Calculated properties

LaSb3Se6 (space group P21/m) was studied in r²SCAN+rVV10, where its computed Eg equals 0.87 eV.

Cu3IrTi4 (space group P4mm) was studied in hybrid DFT (HSE06), where its computed Eg equals 0.00 eV.

Within WC, CdHg4SeTe4 (space group R3m) (+1.2% shear strain between [11-20] and [0001]) is found to have a computed Eg of 0.00 eV.

Within hybrid DFT (HSE06), Cu12Ge5Se24TeZn6 (space group C2) is found to have a computed Eg of 0.79 eV.

K2S6Y2Zr (space group C2/m) was studied in hybrid DFT (HSE06), where its computed Eg equals 2.83 eV.

NpHBr2 (space group P63/mmc) was studied in hybrid DFT (HSE06), where its computed Eg equals 3.27 eV.

Within hybrid DFT (HSE06), silicon disulfide (space group Pna21) is found to have a computed Eg of 4.14 eV.

Eu3O6U (space group R-3) was studied in hybrid DFT (HSE06), where its computed Eg equals 0.00 eV.

Within DFT (r2SCAN), LiAl(PO4)(OH) (space group P-1) is found to have a computed Eg of 6.75 eV.

SSeZn2 (space group I-42d) was studied in GW (G₀W₀@HSE06), where its computed Eg equals 3.27 eV.

Ta3W2 (space group I4/mmm) was studied in r²SCAN+rVV10, where its computed Eg equals 0.00 eV.

Within hybrid DFT (HSE06), Al4N5Sc (space group Immm) is found to have a computed Eg of 3.08 eV. In experiments on Al0.8Sc0.2N (alloy, P63mc), the band gap is 5.0 eV (film, absorption edge from spectroscopic ellipsometry).